DFT results

1. TlAlSe2 [C2/c]: r2SCAN+rVV10 enthalpy of formation -0.9 eV/atom
2. MgMnRh2 [P4/mmm]: r2SCAN meta-GGA enthalpy of formation -0.5 eV/atom
3. B3 aluminium arsenide: r2SCAN meta-GGA enthalpy of formation -0.6 eV/atom; vs experimental value: formation enthalpy = -120 kJ/mol (298 K, thermochemical tables)
4. Li2YSc3S6 [C2/m]: r2SCAN meta-GGA enthalpy of formation -2.1 eV/atom
5. CsZn2I5 [C2]: AM05 enthalpy of formation -1.0 eV/atom
6. Ba3Ni2PtO9 [P63/mmc]: r2SCAN+U enthalpy of formation -1.8 eV/atom
7. Yb2CuOsO6 [C2/m]: r2SCAN+U enthalpy of formation -2.2 eV/atom
8. LaBi7Ti6O24 [P1]: r2SCAN meta-GGA enthalpy of formation -2.5 eV/atom
9. palmierite-type Ba3Nb2O8: MACE-MPA-0 (machine-learned potential) enthalpy of formation -3.0 eV/atom
10. SrBi2S4 [R3m]: r2SCAN+rVV10 (remark: doubtful: it includes the strain energy of another functional's geometry) enthalpy of formation -0.8 eV/atom
11. half-Heusler LiInGe: PET-OMAD-S (machine-learned potential) enthalpy of formation -0.3 eV/atom
12. C14 Laves phase NbFe2 [P63/mmc]: GGA-PBEsol enthalpy of formation -0.2 eV/atom; vs experimental value: formation enthalpy = -11.1 kcal/mol, or -0.16 eV/atom (298 K)
13. WC-type molybdenum monocarbide: r2SCAN meta-GGA enthalpy of formation -0.2 eV/atom; vs experimental value: formation enthalpy = -8.4 kJ/mol (simple hexagonal, 298 K)
14. Bi2MnS4 [Fd-3m]: r2SCAN+rVV10 enthalpy of formation -0.6 eV/atom
15. KBe2AsH2 [Cmcm]: r2SCAN meta-GGA enthalpy of formation -0.4 eV/atom
16. Sr3Pd [P6322]: HSE06 hybrid DFT enthalpy of formation -0.4 eV/atom
17. MoRe5B2 [Amm2]: r2SCAN meta-GGA enthalpy of formation -0.2 eV/atom
18. La2CuSn6 [Amm2]: r2SCAN meta-GGA enthalpy of formation -0.5 eV/atom
19. ordered Pd2Al1.5Ga1.5 [P2/m], periodic 1/1 multilayer: GGA-PBEsol enthalpy of formation -0.7 eV/atom
20. ordered Cd0.5Zn0.5O [I-42d]: GGA-PBEsol enthalpy of formation -1.2 eV/atom
21. W2(HPO4)3(PO4) [P1]: r2SCAN+U enthalpy of formation -2.1 eV/atom
22. ZnMnF4 [P21/c]: r2SCAN+U enthalpy of formation -2.8 eV/atom
23. Ba3O2(O2) [Cmcm]: r2SCAN meta-GGA enthalpy of formation -2.4 eV/atom
24. NbTaGe [I4/mmm]: HSE06 hybrid DFT enthalpy of formation -0.4 eV/atom